Computed values

B2 AuZn [Pm-3m] | MACE-MPA-0 (machine-learned potential) (remark: without LO-TO splitting) | top zone-centre optical mode 125 cm⁻¹
CdHgS2 [P-4m2] | revPBE+D3(BJ) | volume 25.3 Å³/atom
tetragonal CaCr4Al8 [I4/mmm] | r2SCAN | enthalpy of formation -0.25 eV/atom
cubic Li3Sb, [001]–[110] shear strain: +1.8% | PBEsol | hole conductivity effective mass (directional harmonic mean) 0.272 m_e | energy relative to the unstrained structure 0.889 meV/atom | stress in shear 0.908 GPa
trigonal Au2CuIn [P3m1], cell parameters taken from Au2AgIn | PBE (remark: doubtful) | average DOS within approximately ±0.2 eV of the Fermi level 0.272 states/eV per atom
NbO2(OCN) [Cm] | rev-vdW-DF2 | theoretical density 2.99 g cm⁻³ | energy relative to competing phases 208 meV/atom
hexagonal Na2Nb2(P2O7)3 [P63/m] | r2SCAN | volume 14.6 Å³/atom
monoclinic Ba2BiTaO6 [C2/m] | HSE06 | theoretical Eg^dir 3.60 eV [experiment: Ba2BiTaO6 (R-3): band gap 3.2 eV (film, 40 nm, optical absorption)]
NaYS2 [R-3m] | WC | GH 31.96 GPa | E_VRH 78.46 GPa | elastic stiffness constant C11 112.3 GPa | elastic stiffness constant C12 28.56 GPa | elastic stiffness constant C13 23.93 GPa
monoclinic RbCoO2 [P21/c] | r2SCAN+U | theoretical density 4.17 g cm⁻³ [experiment: RbCoO2 (orthorhombic, Pbca): density 4.46 g/cm³ (powder, directly measured, not X-ray density)]
EuGe2-type CaSi2 | PBEsol | enthalpy of formation -0.41 eV/atom [experiment: CaSi2 (R-3m): formation enthalpy -151.04 kJ/mol]
BaCu2S2 [Pnma] | r2SCAN+rVV10 with independent particles and HSE06's gap, where absorption reaches 1 per μm | threshold energy hν for an absorption coefficient of 1 per micron 2.19 eV
cuprite Cu2O, +1.5% [001] uniaxial strain, lateral dimensions fixed | PBE | theoretical Eg (direct) 0.534 eV [experiment: unstrained Cu2O (Pn-3m): band gap 2.2 eV (direct)]
GaN | GFN1-xTB (tight binding) | volume 13.0 Å³/atom [experiment: volume 11.52 Å³/atom (diffraction)]
RuCoSi2 [P4/mmm] | LDA | elastic Debye temperature θD 502.3 K
GaAlN2 [R-3m], +1.6% uniaxial strain along [0001] | PBEsol on HSE06 bands + spin-orbit coupling | directionally averaged electron mobility at 300 K 514.4 cm²/(V s) | μe along the stress axis at 300 K 587.5 cm²/(V s) | average electron mobility perpendicular to the stress at 300 K 477.9 cm²/(V s) | isotropically averaged hole mobility (T = 300 K) 37.52 cm²/(V s) | μp (∥ stress, 300 K) 12.23 cm²/(V s) | mean hole mobility transverse to the applied stress at 300 K 50.16 cm²/(V s) [experiment: Al0.5Ga0.5N (alloy, P63mc): electron mobility 33.6 cm²/(V s) (film, doped, 1.4e+18 carriers per cm³, 295 K, Hall mobility, van der Pauw Hall effect); Al0.5Ga0.5N (alloy, wurtzite, P63mc): hole mobility 2.7 cm²/(V s) (film, 2.2e+17 carriers per cm³, p-type, Mg-doped, on AlN/sapphire template)]